First-principles data

B2 ScPd was studied in r2SCAN, where its density ρ equals 7.03 g/cm^3, its energy above the convex hull of competing phases equals -67 meV atom⁻¹, its cohesive energy equals 4.97 eV atom⁻¹ and its DOS(E_F) equals 0.60 per eV per atom. Within r²SCAN+rVV10, LaBiOS2 [P4/nmm, No. 129] is found to have a calculated E_gap of 1.0 eV. Experiment gives it an optical gap of 1.0 eV (from a Tauc plot that assumes a direct transition, at an unstated temperature, by diffuse reflectance, on a powder).